PBEsol+DMFT gives TaMoN in P4/nmm, no. 129 an electronic heat capacity coefficient of 1.785 mJ/(mol K²).
PBEsol+DMFT gives Mn2AlSi in P4/mmm, no. 123 an electronic heat capacity coefficient of 31.348 mJ/(mol K²).
PBEsol+DMFT gives NbFeP in Pnma, no. 62 an electronic heat capacity coefficient of 2.334 mJ/(mol K²).
PBEsol+DMFT gives the (100) surface of Y2Co2Ga in Cmmm (5.6 Å film) an electronic heat capacity coefficient of 33.265 mJ/(mol K²).
PBEsol+DMFT gives HfNi6As in P4/mmm an electronic heat capacity coefficient of 11.496 mJ/(mol K²).
PBEsol+DMFT gives V2MnSn2Si4 in C2, no. 5 an electronic heat capacity coefficient of 31.464 mJ/(mol K²).
PBEsol+DMFT gives Ta6Mo in I4/mmm, no. 139 an electronic heat capacity coefficient of 21.280 mJ/(mol K²).
Measurements on unstrained PdCoO2 (R-3m) find a Sommerfeld coefficient of 1.28 mJ/(mol K²). PBEsol+DMFT predicts that delafossite PdCoO2 in R-3m (+1.5% uniaxial strain along [1-100], other dimensions held) has an electronic heat capacity coefficient of 1.404 mJ/(mol K²).
PBEsol+DMFT gives ZrCo5 in P6/mmm an electronic heat capacity coefficient of 62.46 mJ/(mol K²).
PBEsol+DMFT gives BaVNiP2 in I-4m2, no. 119 (+2% biaxial strain in (001), no Poisson relaxation) an electronic heat capacity coefficient of 27.820 mJ/(mol K²).
PBEsol+DMFT predicts that VFeGaC in P-3m1, no. 164 has an electronic heat capacity coefficient of 26.992 mJ/(mol K²).
PBEsol+DMFT predicts that Ti2ZrTaW4Si4 in Amm2 has an electronic heat capacity coefficient of 23.02 mJ/(mol K²).
PBEsol+DMFT gives Ti4IrAg in P4/mmm (at 8 GPa) an electronic heat capacity coefficient of 8.250 mJ/(mol K²).
PBEsol+DMFT predicts that Hf3Co8Au in R3m, no. 160 has an electronic heat capacity coefficient of 55.50 mJ/(mol K²).
PBEsol+DMFT gives V3PdN in Pm-3m, no. 221 an electronic heat capacity coefficient of 17.010 mJ/(mol K²).
PBEsol+DMFT gives YRh2GaGe in P4/nmm, no. 129 an electronic heat capacity coefficient of 7.490 mJ/(mol K²).
PBEsol+DMFT gives Ti2MnFePt2Al2 in P-4m2 an electronic heat capacity coefficient of 30.360 mJ/(mol K²).
PBEsol+DMFT predicts that CaMnRhP2 in I-4m2 has an electronic heat capacity coefficient of 6.580 mJ/(mol K²).
PBEsol+DMFT predicts that ZrNi2Ag3 in P6/mmm, no. 191 (same cell size and shape as ZrNi2Zn3) has an electronic heat capacity coefficient of 8.808 mJ/(mol K²).
PBEsol+DMFT predicts that Mg4NiPdAl2 in P-6m2 (1 + 1 superlattice) has an electronic heat capacity coefficient of 6.456 mJ/(mol K²).
PBEsol+DMFT gives the (100) surface of Fe2ZnAl in I-4m2 (3.6 Å film) an electronic heat capacity coefficient of 84.76 mJ/(mol K²).
PBEsol+DMFT predicts that HfTiCoIn in P4mm, no. 99 has an electronic heat capacity coefficient of 14.452 mJ/(mol K²).
PBEsol+DMFT gives ScRhAu2 in I4/mmm, no. 139 an electronic heat capacity coefficient of 2.772 mJ/(mol K²).
PBEsol+DMFT predicts that MgCu2WN4 in I-42m, no. 121 (under uniaxial strain of -3% in the [100] direction) has an electronic heat capacity coefficient of 8.960 mJ/(mol K²).
PBEsol+DMFT predicts that Hf8Ni3Ge in P422, no. 89 has an electronic heat capacity coefficient of 31.28 mJ/(mol K²).
PBEsol+DMFT predicts that NbZr3N4 in Pmmm, no. 47 has an electronic heat capacity coefficient of 6.632 mJ/(mol K²).
PBEsol+DMFT predicts that Co3AlNi4 in P2/m, no. 10 has an electronic heat capacity coefficient of 99.68 mJ/(mol K²).
When Ni0.3333TiS2 (alloy) is measured, the Sommerfeld coefficient is 10 mJ/(mol K²). PBEsol+DMFT gives Ti3NiS6 in R-3, no. 148 an electronic heat capacity coefficient of 12.79 mJ/(mol K²).
PBEsol+DMFT predicts that B2 RuAl (shear strain of +4.5% between the [001] and [110] directions) has an electronic heat capacity coefficient of 4.578 mJ/(mol K²).
PBEsol+DMFT gives Zr2TiNi in P4/mmm, no. 123 an electronic heat capacity coefficient of 10.192 mJ/(mol K²).
PBEsol+DMFT predicts that Ni5GaAs in P4/mmm, no. 123 (same cell size and shape as Ni5MgAs) has an electronic heat capacity coefficient of 3.920 mJ/(mol K²).
PBEsol+DMFT gives CoPtCu10 in C2/m, no. 12 (under 3 GPa pressure) an electronic heat capacity coefficient of 47.30 mJ/(mol K²).